* AlCd2BiO6 in P21/c, No. 14: r2SCAN+rVV10 E_f -1.71 eV/atom
* Au4Ag2Sr in I4/mmm, No. 139: DFT-r2SCAN E_f -0.39 eV/atom
* AcAs in Fm-3m, No. 225: r2SCAN+rVV10 E_f -1.78 eV/atom
* GePb2 in P-3m1, No. 164: PET-OMat-S (machine-learned potential) E_f 0.20 eV/atom
* ordered RbTe0.5Se0.5 in Pnma, No. 62: r2SCAN+rVV10 E_f -1.08 eV/atom
* Cu2Cs2Br5 in C2/m, No. 12: r2SCAN+rVV10 E_f -1.15 eV/atom
* ZnSrLi2F6 in R3, No. 146: DFT-r2SCAN E_f -3.26 eV/atom
* AlIr2Fe4Si in P-4m2, No. 115: DFT-r2SCAN E_f -0.41 eV/atom
* NpU2Ba3O9 in C2/m, No. 12: r2SCAN+U E_f -3.44 eV/atom
* Pt2Pd5Mn in Pbam, No. 55: DFT-r2SCAN E_f -0.23 eV/atom
* InPd3 in Pmmn, No. 59: DFT-HSE06 E_f -0.64 eV/atom; vs measured: InPd3 (I4/mmm): formation enthalpy -212.6 kJ/mol, or -0.5509 eV/atom (powder, 320 K, liquid-tin solution calorimetry)
* B2 AlSc in Pm-3m, No. 221: vdW-DF2 E_f -0.45 eV/atom
* Co3Ga2Al in P4/mmm: DFT-HSE06 E_f -0.20 eV/atom
* BiHgLaO in P4/nmm, No. 129: r2SCAN+rVV10 (remark: doubtful: it includes the strain energy of another functional's geometry) E_f -1.74 eV/atom
* Ga3IrTm2 in Cm, No. 8: DFT-r2SCAN E_f -0.84 eV/atom
* Ir2Ti4Si3Ge in Immm, No. 71: PET-OMat-S (machine-learned potential) E_f -0.84 eV/atom
* LaMn2SiN in Cmcm: DFT-PBEsol E_f -0.83 eV/atom
* yttrium chromate(V) in I41/amd, No. 141: r2SCAN0 E_f -2.69 eV/atom
* ZnPd7 in I4/mmm, No. 139: r2SCAN+SOC E_f -0.18 eV/atom
* Pd4AgSe8 in F-43m, No. 216: DFT-r2SCAN E_f -0.27 eV/atom
* Pb2Sb2O4IBr in Pm: DFT-PBEsol E_f -1.22 eV/atom
* CuLaMgAsP in Cm, No. 8: DFT-r2SCAN E_f -1.04 eV/atom
* LaCoGe3 in I4mm: RPBE E_f -0.57 eV/atom
* Ti2CuO5 in C2/c, No. 15: r2SCAN+U E_f -2.62 eV/atom